Computed values

r²SCAN predicts that SnSrK2I6 (#5) has a formation energy per atom of -1.4 eV per atom. PET-OMat-S (machine-learned potential) gives TaNbW2Al12 (Pmmm) a V/N of 16 Å³/atom. r2SCAN, of the electrons alone predicts that RhCuRb2Br6 (#148) has an index of refraction (n) of 3.057 and a birefringence of 0.004. HSE06 predicts that CeCl2F6 (Cm) has a computed band-gap energy of 2.3 eV. HSE06 predicts that lead(II) selenide (#194) has a computed band-gap energy of 0.4 eV. When PbSe (phase not stated) is measured, the band gap is 0.27 eV (300 K, at L point). PBEsol gives ordered Sc0.5In0.5N (#166) a bulk modulus B0 of 196 GPa. PBEsol predicts that δ-TiH2 (Fm-3m) (at 1.5 GPa) has a V/N of 7 Å³/atom. When TiH2 (Fm-3m) at ambient pressure is measured, the volume is 7.25 Å³/atom (diffraction). r²SCAN gives RuWN (#129) an a of 2.815 angstrom, a unit cell dimension c of 8.706 angstrom, a density ρ of 14.39 g/cm³, a mean NN distance of 2.302 angstrom, a shortest center-to-vertex distance in the N coordination polyhedron of 2.116 angstrom and a longest N–X distance (X = first-shell neighbor) of 2.222 angstrom. HSE06 predicts that BC2N (#160) has a computed band-gap energy of 5.1 eV. In the lab, BC2N (phase not stated) shows a band gap of 2.0 eV. r2SCAN+D4 gives uranyl bromide (#65) a net magnetization of 0.0 μB per atom. r2SCAN+rVV10 predicts that indium bismuthide (#139) has a density ρ of 9.07 g/cm³, an energy of cohesion of 2.53 eV per atom and a density of states at the Fermi level of 0.486 per eV per atom. r²SCAN predicts that Au5Ag (R32) has a ρλ product along [001] of 10.28 10⁻¹⁶ Ω m². HSE06 predicts that sodium cuprate(III) (#12) has a computed band-gap energy of 2.5 eV. PBEsol+DMFT at 600 K, paramagnetic gives MnB2O4 (#7) (double counting: following, kelvin: 600) an Eg (DMFT, paramagnetic) of 6.2 eV, a maximum persistent local moment μ_loc (one Cartesian component, paramagnetic DMFT) of 4.9 Bohr magnetons and a largest equal-time local moment ⟨m_z²⟩^(1/2) from dynamical mean-field theory (DMFT) of 4.88 Bohr magnetons. G0W0 from r2SCAN gives Rb2O2 (Immm) (start: r²SCAN) a minimum direct band gap Eg (G0W0 on r2SCAN) of 4.63 eV and a smallest vertical gap minus band gap by single-shot GW on r2SCAN orbitals of 0.06 eV. PBE gives Fe3HfB2 (#191) (non-spin-polarized) a density ρ of 9.81 g/cm³, an energy of cohesion of 6.06 eV per atom and a density of states at the Fermi level of 1.30 per eV per atom. r2SCAN+U gives VMnSiO4 (#74) a computed minimum vertical gap between the valence and conduction bands of 2.62 eV. PBE predicts that Al4AsP2Sb (Cm) has a density ρ of 3.224 g/cm³, a mean NN distance of 2.433 angstrom, an a of 13.44 angstrom, a lattice parameter b of 4.057 angstrom, a unit cell dimension c of 7.032 angstrom and a conventional unit-cell parameter β of 100.1 degrees. r²SCAN predicts that BaTi2SnO6 (I4mm) has a shear modulus G of 39 GPa and a tensile modulus of 98 GPa. r²SCAN predicts that Ir2Co3MnTa2 (#69) has a density ρ of 15.09 g/cm³, an energy of cohesion of 6.26 eV per atom and a density of states at the Fermi level of 0.59 per eV per atom. r2SCAN+rVV10 with independent particles and HSE06's gap predicts that Sn3K2S6 (#12) has a high-frequency dielectric constant ε∞ in the independent-particle approximation of 7.14, a spread of the absorption onset energy E_onset between polarisations of 0.11 eV and a photovoltaic efficiency limit for an absorber thickness of 500 nm of 20.4 %. HSE06 predicts that AlBN2 (P3m1) (-1.2% biaxial strain in the (10-10) plane) has a computed smallest direct gap of 6.614 eV. Boltzmann equation in r2SCAN+rVV10 predicts that SnPb3SiS7 (#173) (temperature: 300) has an isotropic average of the lattice thermal conductivity tensor at 300 K (Boltzmann transport, r2SCAN meta-GGA) of 0.63 W/(m K), a smallest eigenvalue of the κL tensor at 300 K (r2SCAN-BTE) of 0.46 W/(m K), an anisotropy factor κ_lat(max)/κ_lat(min) at T = 300 K from the BTE with the r2SCAN meta-GGA of 2.12, a r2SCAN+vdW average phonon linewidth-to-frequency ratio at 300 K of 5.0 % and a proportion of κ_lat due to interband phonon tunnelling at 300 K (r2SCAN with vdW interactions) of 37 %. r²SCAN gives RbNaBr2 (R-3m) a V/N of 33 Å³/atom.